DFT results

rubidium zirconate (Rb2ZrO3) (Cmc2_1) was studied in HSE06, where its calculated band gap Eg equals 4.56 eV.

AsNbSi (P4/nmm) (-3.6% biaxial strain parallel to (001), zero out-of-plane strain) was studied in PBE, where its D(E) averaged from about 0.2 eV below to about 0.2 eV above EF equals 0.188 states/eV per atom, its strain energy Es equals 55.66 meV per atom and its mean in-plane stress (negative in compression) equals -16.32 GPa.

Within r2SCAN, CuF6FeK2 (Fm-3m) is found to have an E_f of -2.56 eV atom⁻¹.

ordered Na0.5Li0.5Pd3 (C2/m) was studied in LDA, where its calculated band gap Eg equals 0.00 eV.

Within r2SCAN, MnTi3N4 (I4/mmm) is found to have a calculated band gap Eg of 0.00 eV.

stannite CuInMn2Se4 was studied in PBE, where its magnetic moment per atom equals 0.00 Bohr magnetons per atom.

Li4Mo5O10 (C2/m) was studied in r²SCAN+U, where its density equals 5.43 g/cm^3 and its formation energy ΔEcp relative to the most competing phases equals 56 meV per atom.

GeH2·NH3·H2O (P2_1/c) was studied in r²SCAN+rVV10, where its density equals 1.90 g/cm^3, its formation energy ΔEcp relative to the most competing phases equals 44 meV per atom and its cohesive energy per atom equals 3.24 eV atom⁻¹.

CaCs2O4Si (Pnma) was studied in r2SCAN, where its electronic dielectric permittivity εel (r2SCAN meta-GGA) equals 2.93.

ferroelectric sodium nitrite (+1% biaxial strain parallel to (010), zero out-of-plane strain) was studied in HSE06@PBE, where its calculated band gap Eg equals 4.35 eV. In the lab, unstrained NaNO2 (Imm2) shows an optical gap of 3.14 eV (293.15 K, optical absorption edge).

Within r²SCAN+rVV10, MoO3·H2O (Cmc2_1) (nonmagnetic calculation) is found to have a calculated band gap Eg of 2.73 eV.

Mo2N3Ta (P-62m) was studied in AM05, where its D(E) averaged from about 0.2 eV below to about 0.2 eV above EF equals 0.521 states/eV per atom.

Within r²SCAN+rVV10, H2Rb2SeTe (Pm) is found to have a magnetic moment per atom of 0.00 Bohr magnetons per atom.

Within r2SCAN, Li2PdSb (Fm-3m) is found to have a magnetic moment per atom of 0.00 Bohr magnetons per atom.

Fe2OCl4 (Cm) was studied in r²SCAN+U+rVV10, where its density equals 2.86 g/cm^3 and its formation energy ΔEcp relative to the most competing phases equals 112 meV per atom.

Within PBE, aluminum chloride (AlCl3) (R-3c) is found to have an average volume per atom of 21.2 Å3/atom. In experiments on AlCl3 (C2/m), the volume is 22.09 Å³/atom (diffraction).